Simulation summary

r2SCAN meta-GGA gives Ti3Mo3Si2B (space group P-62m) an enthalpy of formation of -0.60 eV atom⁻¹. TPSS predicts that AlN (aluminum nitride) has an average volume per atom of 10.5 Å³ per atom. Experimentally, it has a volume of 10.43 Å³/atom (diffraction). r2SCAN meta-GGA predicts that Na6AuBi2 (space group P63/mcm) has an average volume per atom of 26.8 Å³ per atom. MACE-MPA-0+D3(BJ) (machine-learned potential) gives a sheet of BiSbSTe2 (two layers, parallel, Te over Te) an interlayer binding energy of the bilayer of 0.246 J/m2. DFT (PBE) gives tetragonal Ruddlesden-Popper Sr3Hf2O7 (under biaxial strain of +1.6% in the (001) plane, other dimensions fixed) a hole effective mass (harmonic mean over directions) of 1.471 mₑ, an energy relative to the unstrained structure of 7.633 meV per atom and a half-trace of the in-plane stress tensor (compression negative) of 4.850 GPa. DFT (PBE) gives KNa2CuGe4 (space group Pmmn) a D_calc of 3.59 g/cc and a crystal binding energy relative to isolated atoms of 2.86 eV atom⁻¹. DFT (PBE) predicts that Ce2TiN3 (space group Immm) has a largest atomic magnetic moment of 0.12 μB, a magnetization of 0.04 T, an abs(P(EF)) of 22 % and a FM stabilisation energy against the most favourable competing order of 0.3 meV per magnetic atom. DFT (PBEsol) gives GaBAsSb (space group R3m) (ε_biax = +2.4% in the (0001) plane) a Voigt–Reuss–Hill shear modulus of 54.87 GPa, an isotropic Young's modulus in the Voigt–Reuss–Hill (VRH) scheme of 130.3 GPa, a c11 of 143.7 GPa, a c12 of 28.35 GPa and a c13 of 26.99 GPa.